Computed values

crystal  space group  system  experiment  method  remark  result
Ge1 Pd1 Ti1  #216  -  -  optB88-vdW  -  second-order elastic constant C44 66.46 GPa; Poisson's ratio (Hill) 0.341; polycrystalline longitudinal sound velocity 5.231 km/s; S-wave velocity of the polycrystalline material 2.570 km/s; θD^el 329.0 K
Ba2 Cd1 Rh3  #166  -  -  isotropic Eliashberg theory in PBEsol  -  isotropic Eliashberg Tc 0.6 K
F6 Hf1 Sn1  #12  -  -  r²SCAN+rVV10  -  net spin moment 0.0 μB/atom
tetragonal perovskite lead titanate  -  -0.8% equibiaxial strain in (001)  unstrained PbTiO3 (tetragonal perovskite, P4mm): highest zone-centre phonon 626.8 cm⁻¹ (ceramic, 300 K, unpolarised Raman)  GGA-PBEsol  without LO-TO splitting  maximum zone-center phonon frequency (no LO-TO splitting) 706 cm^-1
inverse perovskite Ba3PbO  Pm-3m  -  -  GGA-PBEsol  -  polycrystalline longitudinal sound velocity 3.363 km/s; S-wave velocity of the polycrystalline material 2.001 km/s; θD^el 208.4 K
C1 N2 Nb1 Ti2  #107  -  -  GGA-PBEsol  -  frequency of the lowest Γ-point optical mode (negative values denote imaginary frequencies) 187.0 cm^-1
B1 Nb1 Ru1  #189  -  -  r²SCAN  the magnetic order is undecided  net spin moment 0.0 μB/atom
Ba3 F4  #164  -  -  a learned potential, on a structure that the potential relaxed and DFT didn't  -  equilibrium volume V0 from ML force field relaxation only (no DFT relaxation) 26.38 Å³/atom; MLFF formation energy E_form of the MLFF-optimised structure without DFT re-optimisation -3.486 eV atom⁻¹; energy relative to competing phases from a machine-learning potential, on a geometry optimized with the potential but not with DFT 115 meV/atom
Ni4 Sc1 Sn1  #216  -  -  r²SCAN  -  theoretical density 8.28 g/cm3; energy relative to the most stable decomposition products -19 meV/atom; cohesive energy (E_coh) 4.70 eV atom⁻¹; D(EF) 0.72 per eV per atom
SrMnO(BO3)  Pnma  -  -  r²SCAN+U+rVV10  -  theoretical density 4.50 g/cm3
F4 Lu1 Rb1  #63  -  -  PBE0  -  ΔHf -3.8 eV atom⁻¹
B1 Pt1 Sr1  #187  -  -  GGA-PBEsol  -  net spin moment 0.0 μB/atom
GaSb:Zn,Te ([Zn] = 10^20.62 cm⁻³, [Te] = 10^20 cm⁻³) grown at 700 °C with anion share 0.9  -  -  -  HSE (33% exact exchange) defect energies in mass action  -  log₁₀ of the hole density in cm⁻³ 20.44; log10 of the compensating charge concentration in cm⁻³ 19.75; log10 of the solubility limit in cm⁻³ 20.73; supersaturation expressed as a chemical potential difference -0.0173 eV
HgIn2S4 (mercury indium sulfide)  #227  -  volume 22.57 Å³/atom (diffraction)  r²SCAN+rVV10  -  mean atomic volume 23 Å³/atom
AlB2-type titanium diboride  -  -  -  r²SCAN  -  transport spin polarisation Pt (negative for minority spin) 0.0 %
Bi2 Cl4 Hg1 Se2  #12  -  -  GGA-PBEsol  -  mean atomic volume 26 Å³/atom
D019 Ti3In  P63/mmc  -  -  BLYP  doubtful: it includes the strain energy of another functional's geometry  ΔHf 0.0 eV atom⁻¹
Al4 H1 La2  #115  -  -  r²SCAN  -  theoretical density 4.40 g/cm3; cohesive energy (E_coh) 4.02 eV atom⁻¹; D(EF) 0.25 per eV per atom
Ag1 Au1 O2  #14  -  -  HSE  -  ΔHf -0.1 eV atom⁻¹
N1 P1 Zr2  #194  -  -  GGA-PBEsol  -  theoretical density 6.40 g/cm3; D(EF) 0.14 per eV per atom
SnCl4 (tin tetrachloride)  #215  -  -  r²SCAN+rVV10  -  mean atomic volume 30 Å³/atom
Cu1 O2 V1  #166  -  -  r²SCAN  -  theoretical density 5.51 g/cm3; energy relative to the most stable decomposition products 109 meV/atom; cohesive energy (E_coh) 5.42 eV atom⁻¹
Tl2Cr2O7  P-1  -  volume 16.72 Å³/atom (diffraction)  r²SCAN+rVV10  -  mean atomic volume 16 Å³/atom
lonsdaleite silicon  -  -  Si (Fd-3m): volume 20.02 Å³/atom (298 K, diffraction)  r²SCAN  -  mean atomic volume 20 Å³/atom